Computed values

Within r²SCAN+rVV10, NdPdBi (space group F-43m) (at 300 K) is found to have a lattice thermal conductivity of 5.2 W/m·K, an isotopically pure κph of 5.3 W/m·K, a lattice thermal conductivity including grain-boundary scattering (100 nm grains) of 3.5 W/m·K, a lattice thermal diffusivity of 3.4 mm²/s, a heat capacity at constant volume (Cv) of 1.55 MJ/(m³ K) and a specific-heat-weighted anharmonic phonon linewidth in percent of frequency of 0.88.

Rb₂LiGdH₆ (space group Fm3̄m, no. 225) was studied in an estimate of Ce³⁺'s light (PBEsol ΔSCF and a learned potential's force constants), where its predicted Stokes shift ΔS of the Ce³⁺ activator equals 0.25 eV and its predicted full width at half maximum of each of the two Ce³⁺ emission sub-bands at 300 K equals 316 meV.

Within r²SCAN+rVV10, Ba₃W₂O₉(011̄2) covered by RbTmO₂(101̄4) is found to have a work of separation W_sep of 0.559 J m⁻², a shortest interatomic distance across the interface of 2.39 Å and an interface dipole potential of -0.861 eV.

Within r²SCAN+rVV10, Ge₃Te₂Se (space group P3m1, no. 156) (at T = 300 K) is found to have a phononic part of the thermal conductivity for heat flow along the crystallographic a axis of 2.4 W/m·K, a lattice contribution to the b-axis thermal conductivity of 2.4 W/m·K and a lattice thermal conductivity κl in the c direction of 1.2 W/m·K.

Within r²SCAN, the 121Sb Mössbauer effect in Pd₈Sb₂Te (space group C2/m, no. 12) is found to have an antimony isomer shift referenced to InSb of 1.83 mm/s, an e²qQ for Sb of -2.14 mm/s, a main component Vzz of the EFG tensor at Sb of 4.88 ×10²¹ V/m² and an EFG asymmetry parameter η at the Sb site of 0.70.

Within r²SCAN, LaPd₂Al₃ (space group P6/mmm, no. 191) is found to have a u_rms,∥c(La, 298 K) of 0.081 Å, a √⟨u_⊥c²⟩ of La at 298 K of 0.075 Å, a u_rms,∥c(Pd, 298 K) of 0.078 Å, a √⟨u_⊥c²⟩ of Pd at 298 K of 0.094 Å, a u_rms,∥c(Al, 298 K) of 0.082 Å and a √⟨u_⊥c²⟩ of Al at 298 K of 0.087 Å.

LaCuSnSeS₂ (space group Cmcm, no. 63) was studied in HSE, where its calculated min. direct gap equals 2.17 eV, its calculated electronic band gap Eg with SOC included equals 1.96 eV and its calculated smallest direct gap including spin–orbit coupling (SOC) equals 2.13 eV.

PbBrF(001) deposited on PtP₂(100) was studied in r²SCAN+rVV10 with HSE06 band edges, where its VBO (PbBrF relative to PtP₂) equals -1.47 eV.

Within r²SCAN, NiRu₃Pt₃ (space group Pnma, no. 62) is found to have a mean atomic volume of 14.0 Å³ per atom.

SrMoON₂ (space group Pmc2₁, no. 26) was studied in r²SCAN shifted to the HSE06 gap, where its static refractive index n(0) equals 2.90, its ε_inf equals 8.40, its refractive index at 589 nm equals 3.51, its long-wavelength Δn equals 0.778, its refractive-index anisotropy at 589 nm equals 2.061 and its direct absorption onset at α = 1 μm⁻¹ equals 1.77 eV.

Si₇C (space group Amm2, no. 38) was studied in HSE (remark: without LO-TO splitting), where its highest-frequency Γ mode without LO–TO splitting equals 651 cm^-1.

thortveitite-type scandium pyrogermanate was studied in r²SCAN, where its net spin moment equals 0.00 μ_B/atom.

Within HSE, Cr hopping between interstitial positions in indium phosphide (space group F4̄3m, no. 216) (zinc-blende, 1+ charge state, unpaired electrons: 5) is found to have an E_mig for 3D diffusion of 0.73 eV.

The Gd(In) defect in indium monotelluride (space group Fm3̄m, no. 225) (site fraction 1/16) was studied in GGA-PBEsol, where its DOS within ~0.4 eV of EF equals 0.550 states/eV per atom, its spin polarization ratio near the Fermi energy equals -20.21 %, its net spin magnetisation per cell equals 7.072 Bohr magnetons and its highest spin magnetic moment among all atomic sites equals 6.928 Bohr magnetons.

Within r²SCAN+rVV10, Fe₃PS₆ (space group Cm, no. 8) is found to have a G of 12 GPa and a tensile modulus of 31 GPa.

Within GGA-PBEsol, CsMg2Hg2As3 (space group Pmmm) is found to have a mean atomic volume of 26.5 Å³ per atom.

Within r²SCAN, La6Ag5Ga (space group Immm) is found to have a Fermi-level DOS projected onto La 5d orbitals (per eV per La atom) of 1.29, a Fermi-level DOS projected onto La 4f orbitals (per eV per La atom) of 0.12, a Fermi-level DOS projected onto Ag 4d orbitals (per eV per Ag atom) of 0.081, a Fermi-level DOS projected onto Ga 4s orbitals (per eV per Ga atom) of 0.028 and a Fermi-level DOS projected onto Ga 4p orbitals (per eV per Ga atom) of 0.49.

Within r²SCAN + SOC, n-type carriers in Ca₃Sn₂O₇ (space group Cmcm, no. 63) is found to have a Seebeck coefficient α for a doping density of 1e+18/cm³ at 600 K of -480 μV/K, a Seebeck coefficient α for a doping density of 1e+19/cm³ at 600 K of -285 μV/K and a Seebeck coefficient α for a doping density of 1e+20/cm³ at 600 K of -115 μV/K.

Within LDA, Al₃PAs₂ (space group P3m1, no. 156) is found to have a calculated Eg (direct) of 2.171 eV.

Within HSEsol, the (101̄0) surface plane of Y₂MnGa₃ (space group P6₃/mmc, no. 194) (4.8 Å thick film) is found to have a calculated bandgap energy of 0.00 eV.

The (100) surface plane of ordered Ba₀.₅Ca₀.₅Te₂ (space group P4/nbm, no. 125) (6.9 Å thick film) was studied in HSE, where its calculated Eg (direct) equals 2.055 eV.

SrFe₂Al₉ (space group P6/mmm, no. 191) was studied in r²SCAN, where its net spin moment equals 0.00 μ_B/atom.

Within r²SCAN, NH4AlBP2O8(OH) (space group P21/c) is found to have an E above hull of 0.0 meV per atom, an E_coh of 5.06 eV/atom and a density of 2.46 g/cm^3.

Nb₂MoSiGe₅ (space group C2, no. 5) was studied in LAK (remark: doubtful: it includes the strain energy of another functional's geometry), where its heat of formation equals -0.17 eV/atom.

BaPb3 (space group R-3m) (+1.5% uniaxial strain along [0001]) was studied in GGA-PBEsol, where its DOS within ~0.4 eV of EF equals 0.504 states/eV per atom and its uniaxial stress σ (positive in tension) equals 0.881 GPa.

Within r²SCAN, Y₂ZrSe₅ (space group Pnma, no. 62) is found to have an average partial charge on yttrium by Bader partitioning of 1.97 e, an average partial charge on zirconium by Bader partitioning of 2.03 e and an average partial charge on selenium by Bader partitioning of -1.19 e.

Within r²SCAN+rVV10, amorphous Ge23Te48Se29 (remark: a learned potential made the glass; this method failed its lab check; its conductivities tend to be low) is found to have a κAF(300 K) of 0.123 W/m·K and a 300 K thermal diffusivity of 0.104 mm²/s.

The (112̄0) surface plane of Cr₂WMoN₄ (space group P6̄m2, no. 187) (4.2 Å thick film) was studied in HSEsol, where its DOS within ~0.2 eV of EF equals 0.338 states/eV per atom.

Am₂(CN₂)₃ (space group C2/m, no. 12) was studied in r²SCAN, where its local magnetic moment on Am equals 5.52 Bohr magnetons.

rhombohedral molybdenum disulfide was studied in GW (G0W0@r²SCAN), where its calculated bandgap energy equals 1.39 eV.

Within r²SCAN, Cu₆GaO₈ (space group Fm3̄m, no. 225) is found to have a real part of the relative permittivity at 633 nm of 3.3 and an imaginary part of the dielectric function at 633 nm of 3.0.

RbEr(SeO₃)Cl₂ (space group P2₁/c, no. 14) was studied in r²SCAN, where its main component Vzz of the EFG tensor at Rb equals 3.79 ×10²¹ V/m², its EFG asymmetry parameter η at the Rb site equals 0.82, its modulus of the rubidium nuclear quadrupole coupling e²Qq/h equals 12.2 MHz, its highest Rb NQR frequency equals 6.76 MHz, its main component Vzz of the EFG tensor at Se equals -35.7 ×10²¹ V/m² and its EFG asymmetry parameter η at the Se site equals 0.14.